Simulation summary

Sr3(BO3)2 (strontium orthoborate) (R-3c), absolute temperature 300 K
functional: r2SCAN
cubic forces at classical thermal displacements percent of harmonic: 14

La2CF2 (R-3m)
functional: evGW0@r2SCAN
theoretical smallest direct gap: 1.573 eV

TmPtAs (P63/mmc)
functional: r2SCAN
interband ε2 (0.5 eV): 10
interband ε2 (0.75 eV): 36
interband ε2 (1 eV): 26
interband ε2 (1.25 eV): 17
interband ε2 (1.5 eV): 19
interband ε2 (2 eV): 14

Zr2Ge (Pnma)
functional: r2SCAN
resistivity times mean free path along worst axis: 31.8 ×10⁻¹⁶ Ω m²
spin polarisation of current: 12 %

Ta2ReSi(110) surface (P42/n)
functional: r2SCAN
surface energy: 2.30 J/m²

Ce2P3N7 (C2/c)
functional: r2SCAN
hole mass (along b): 13 m_e
hole mass (at 2° from c): 14 m_e
hole mass (at 2° from the normal to the bc plane): 34 m_e

MoNiAs(10-10) surface (P-62m), 10.3 Å thick
functional: r2SCAN
surface energy: 1.80 J/m²

AuCu3-type PuPd3
functional: r2SCAN
field gradient Vzz (Pd): -11.8 ×10²¹ V/m²
field gradient's asymmetry (Pd): 0.00
quadrupole coupling size (Pd): 189 MHz
highest NQR line (Pd): 56.7 MHz

MgSb2Te4 (R-3m)
functional: r2SCAN with spin–orbit coupling
remark: The undoped crystal's own electrons and holes change the coefficient by 10 μV/K or more up to 10¹⁸ per cm³ at 600 K and up to 10¹⁹ at 900 K, and the second set's often at heavier doping and lower temperature too. Those values, of which some even have their sign reversed, hang on the gap, and on giving electrons and holes the same relaxation time. r2SCAN usually makes a gap too narrow. HSE06 gives these bands a gap of 0.48 eV
undoped conductivity over relaxation time (300 K): 0.00090 ×10¹⁸ per Ω m s
undoped conductivity over relaxation time (600 K): 0.076 ×10¹⁸ per Ω m s
undoped conductivity over relaxation time (900 K): 0.51 ×10¹⁸ per Ω m s

Ta3MnRu2, film, in (110) orientation,, ~9 Å thick, outermost Mn replaced by V
functional: PBEsol
mean distance to the nearest neighbour: 2.616 Å
height between the outermost atoms: 6.770 Å
distance from a replaced site to the nearest atom of the rest of the film: 2.591 Å

LaZn on β-Ga2O3(001)
functional: r2SCAN with HSE06 band edges
remark: this method failed its lab check
hole barrier: 4.21 eV

AgGaTe2 (silver gallium ditelluride) (P-4m2)
functional: r2SCAN
onset of strong absorption (10 per μm): 1.443 eV
reflectance at 589 nm: 27.11 %
refractive index at 589 nm: 2.987
extinction coefficient at 589 nm: 0.703
refractive index at 193 nm: 1.552
extinction coefficient at 193 nm: 2.238
measured: AgGaTe2 (chalcopyrite, I-42d): refractive index = 3.3

Sc4In2O(001) surface (I4/mmm), outermost layer Sc, subsurface In
functional: r2SCAN
outer atoms move out from slab middle (Sc): -0.12 Å

CaCo2F6 (P-31m), (10-10) surface, ending in CoF2 over CaF2, from the bulk band edges
functional: HSE06
surface electron affinity: 1.57 eV

BaY2Si3O10 (P21/m)
functional: r2SCAN
electron mass (at 35° from the normal to the bc plane): 0.44 m_e
electron mass (at 35° from c): 0.51 m_e
electron mass (along b): 0.52 m_e

CaCo(CO3)2 (R-3), absolute temperature 600 K
functional: r2SCAN+U
median free path (heat carriers): 7.8 nm
median speed (heat carriers): 3.5 km/s
median lifetime (heat carriers): 1.9 ps

CoSc2TiO6 (R3)
functional: r2SCAN+U
rms displacement at 298 K (Co, c): 0.082 Å
rms displacement at 298 K (Co, perpendicular to c): 0.068 Å
rms displacement at 298 K (Sc, c): 0.068 Å
rms displacement at 298 K (Sc, perpendicular to c): 0.066 Å
rms displacement at 298 K (Ti, c): 0.064 Å
rms displacement at 298 K (Ti, perpendicular to c): 0.063 Å

amorphous B0.8Sc0.2O1.5 on Ge
functional: r2SCAN with hybrid band edges
remark: a learned potential made the glass; this method failed its lab check
electron barrier: 4.499 eV
hole barrier: 3.667 eV

Pb2In3PaTe6 (C2/m)
functional: r2SCAN+rVV10 shifted to the HSE06 gap
theoretical onset above band gap: 0.49 eV
onset of direct absorption at 10 per μm: 1.65 eV
direct absorption at 589 nm: 24 per μm
efficiency of an ideal solar cell 0.5 μm thick by direct absorption: 19.4 %

a-S28Se52Si20
functional: HSE06
remark: a learned potential made the glass
theoretical gap without tail states: 2.831 eV

HfNb3O6 (R-3), O vacancy, 18f lattice site located at 0.02, 0.2, 0.67
functional: HSE06
transition level above valence band (+1/0): 0.46 eV
transition level below conduction band (+1/0): 1.54 eV
transition level above valence band (0/-1): 1.63 eV
transition level below conduction band (0/-1): 0.37 eV
transition level above valence band (-1/-2): 1.97 eV
transition level below conduction band (-1/-2): 0.03 eV

W2MoSe2S4 (P-6m2), F on S's site, site 2h at 1/3 2/3 0.41
functional: r2SCAN+rVV10 with HSE06 band edges
transition level above valence band (0/-1): 1.42 eV
transition level below conduction band (0/-1): 0.06 eV

CdGa4P4Se (R3m), [0001] axis strained uniaxially by -1%
functional: PBEsol
lowest optical phonon at the zone centre (negative if imaginary): 34.41 cm⁻¹

TaNbSe4 (P-6m2)
functional: r2SCAN+rVV10 shifted to the HSE06 gap
theoretical onset above band gap: 0.12 eV
onset of direct absorption at 10 per μm: 0.71 eV
direct absorption at 589 nm: 10 per μm
efficiency of an ideal solar cell 0.5 μm thick by direct absorption: 11.0 %

Mg2Al5 (C2/c)
functional: r2SCAN
absorption of a small sphere in water (400 to 700 nm): 2.8 μm²/μm³
absorption of a small sphere in water (700 to 1350 nm): 0.83 μm²/μm³

InGa2BAs4 (R3m), (0001) in-plane biaxial strain of -2.4%, no out-of-plane cell relaxation
functional: PBEsol
lowest optical phonon at the zone centre (negative if imaginary): 35.37 cm⁻¹

Cs2RbI3 (P-3m1)
functional: r2SCAN
theoretical smallest direct gap: 4.432 eV

Rh4CuAl3 (Pmmm)
functional: r2SCAN
remark: metallic, and in good metals electrons carry most of the heat
bulk over shear modulus: 2.10
longitudinal sound speed: 6.29 km/s
transverse sound speed: 3.39 km/s
mean sound speed: 3.79 km/s
Debye temperature: 479 K
minimum lattice thermal conductivity: 1.3 W/(m K)

MgZr9In2 (P4/mmm)
functional: r2SCAN
field gradient Vzz (Mg): -0.04 ×10²¹ V/m²
field gradient Vzz (In): 0.42 ×10²¹ V/m²
field gradient's asymmetry (In): 0.00
quadrupole coupling size (In): 7.82 MHz
highest NQR line (In): 1.30 MHz

filled skutterudite LaFe4P12
functional: r2SCAN
highest mode slope: 4.3 cm-1/GPa
highest mode Gruneisen parameter: 1.66
least Gruneisen parameter of modes from 50 cm-1: 0.57
bulk modulus: 163 GPa
measured: bulk modulus = 150 GPa (powder, high-pressure synchrotron XRD)

GeS/CdI2 vdW heterojunction
functional: r2SCAN+rVV10 with HSE06 band edges
remark: this method failed a lab check: barrier for holes
hole barrier from the lower sheet into the upper: -1.20 eV

Ni4RuZn5 (Pmmm)
functional: r2SCAN
shear modulus: 68.0 GPa
Young's modulus: 181 GPa
Poisson ratio: 0.33
density: 9.20 g/cm³
hydrostatic bulk modulus: 175 GPa
universal anisotropy index: 3.3